DFT results

formula & symmetry & case & method & result & measured \\
\hline
BaTiO3 & R-3 & - & r2SCAN & lowest zone-centre optic mode frequency (negative when imaginary) 110.0 1/cm; average electronic part of the relative permittivity 4.523; direction-averaged n(0) 2.127; n$_{e}$ − n$_{o}$ -0.146 & BaTiO3 (P4mm): refractive index = 2.365 (at 546 nm), size of the birefringence = 0.056 (single crystal, at 546 nm, 298 K); BaTiO3 (tetragonal perovskite, P4mm): electronic permittivity = 5.3 (single crystal, ellipsometry) \\
GaSr$_{3}$Ba & Pm$\bar{3}$m & - & r2SCAN & Bader volume averaged over Ba sites 66.9 Å^3; Bader volume averaged over Sr sites 33.6 Å^3; Bader volume averaged over Ga sites 91.5 Å^3 & - \\
Ba$_{2}$P$_{2}$TeO$_{9}$ & P$\bar{1}$ & - & r2SCAN & specific heat c at room temperature 0.412 kJ/(kg K) & - \\
TlAc2InO6 & P21/c & - & r2SCAN & O 2p PDOS per atom integrated over occupied states 4.8; occupied O 2p band center relative to the valence band maximum -1.65 eV & - \\
C$_{10}$H$_{6}$O$_{6}$ & C2/c & at 3 GPa & r2SCAN+D3(BJ) & lowest zone-centre optic mode frequency (negative when imaginary) 75.71 1/cm & - \\
ZnNi$_{3}$La$_{6}$ & P2$_{1}$/m & - & r2SCAN & avg. Bader charge (La) 0.92 e; avg. Bader charge (Ni) -1.42 e; avg. Bader charge (Zn) -1.28 e & - \\
Mo$_{x}$Sn$_{1-x}$Ni$_{3}$ (x = 0.5) & Pmmn & chemically disordered alloy & r2SCAN & ΔE$_{f}$ -0.07 eV/atom & - \\
W$_{2}$C(010)/Zr(10$\bar{1}$0) & - & - & r2SCAN+rVV10 & interface separation energy 5.41 J m⁻²; shortest film–substrate distance 2.14 Å; contact potential difference Φ(film) − Φ(substrate) 0.882 eV & - \\
Li4MgMnN4 & Pmmn & - & r2SCANh & volume per atom 10.1 Å^3/atom & - \\
MnK$_{5}$Cl$_{8}$ & Cmmm & - & r2SCAN+U+rVV10 & electron effective mass 32.00 mₑ & - \\
V2Fe3Zn2 & Cmmm & - & r2SCAN & density ρ 7.18 g/cm3 & - \\
Cu$_{3}$AsTe$_{4}$ & I$\bar{4}$2m & - & PET-MAD-S 1.6 (machine-learned potential) & second-order elastic constant C$_{44}$ 26.83 GPa; polycrystalline Poisson's ratio ν (Hill average) 0.337; polycrystalline longitudinal elastic wave velocity v$_{l}$ 3.619 km/s; speed of sound (shear waves, polycrystal) 1.795 km/s; θ$_{D}$^el 200.8 K & - \\